Computed values

monoclinic HfCaSi2O7 (C2, no. 5) was studied in HSE06, where its calculated VBM–CBM gap equals 6.93 eV.

cubic NiYSb (F-43m, no. 216) was studied in vdW-DF3-opt2, where its atomic volume equals 21.0 Å3/atom. In experiments on NiYSb (F-43m), the volume is 20.96 Å³/atom (diffraction).

orthorhombic AgGdBaSe2S (Cmcm, no. 63) was studied in r2SCAN+rVV10, where its electron effective mass equals 0.70 mₑ.

Within HSE06, the (100) surface of Zr6PdIn (I4/mmm) (4.4 Å film) is found to have an electron work function of 3.95 eV.